Reported measurements

- Eu4As2O (I4/mmm, 14 atoms per cell, X-ray diffraction): volume of the unit cell (lab-measured) 371.9 Å³, or 26.57 Å³ per atom
- LiInSn (F-43m, 12 atoms per cell, diffraction): volume of the unit cell (lab-measured) 297.5 Å³, or 24.80 Å³ per atom
- Ta5Si3 (tetragonal, second form, I4/mcm, Z = 4): volume of the unit cell (lab-measured) 501.1 Å³, or 15.66 Å³ per atom
- YMn6Sn6 (hexagonal, kagome layers, P6/mmm, 13 atoms per cell, diffraction): volume of the unit cell (lab-measured) 239.4 Å³, or 18.41 Å³ per atom
- KMgF3 (cubic perovskite, Pm-3m, Z = 1): volume of the unit cell (lab-measured) 63 Å³, or 12.60 Å³ per atom
- LiAuF4 (C2/c, 24 atoms per cell, diffraction): volume of the unit cell (lab-measured) 293.2 Å³, or 12.22 Å³ per atom
- Gd2Cu2Cd (P4/mbm, Z = 2, single crystal, single-crystal XRD): volume of the unit cell (lab-measured) 217.4 Å³, or 21.74 Å³ per atom
- AgAuF4 (I4/mcm, Z = 4, diffraction): volume of the unit cell (lab-measured) 362.8 Å³, or 15.12 Å³ per atom
- Pr3Ga5O12 (garnet, Ia-3d, 160 atoms per cell): volume of the unit cell (lab-measured) 1986 Å³, or 12.41 Å³ per atom
- CoSi2 (C1, Fm-3m, Z = 4): volume of the unit cell (lab-measured) 153.1 Å³, or 12.76 Å³ per atom
- FeCu2GeSe4 (I-42m, 16 atoms per cell): volume of the unit cell (lab-measured) 346.8 Å³, or 21.68 Å³ per atom
- Al9Mn3Si (β (hP26), P63/mmc, Z = 2): volume of the unit cell (lab-measured) 378.6 Å³, or 14.56 Å³ per atom
- AgHgSBr (Pmma, 16 atoms per cell): volume of the unit cell (lab-measured) 423.9 Å³, or 26.49 Å³ per atom
- TbRu4P12 (Im-3, Z = 2, powder XRD): volume of the unit cell (lab-measured) 518.5 Å³, or 15.25 Å³ per atom
- ZnFe2O4 (spinel, Fd-3m, 56 atoms per cell, synthetic): volume of the unit cell (lab-measured) 596.9 Å³, or 10.66 Å³ per atom
- LiLa2HO3 (Immm, Z = 2): volume of the unit cell (lab-measured) 174.5 Å³, or 12.46 Å³ per atom
- SrC2N2O2 (R3c, hexagonal axes, Z = 18, diffraction): volume of the unit cell (lab-measured) 1547 Å³, or 12.28 Å³ per atom
- MgGa2O4 (alloy, Fd-3m, Z = 8, powder X-ray diffraction): volume of the unit cell (lab-measured) 568.1 Å³, or 10.14 Å³ per atom
- Sr2VO4 (I4/mmm, Z = 2, single crystal, single-crystal diffraction): volume of the unit cell (lab-measured) 185 Å³, or 13.22 Å³ per atom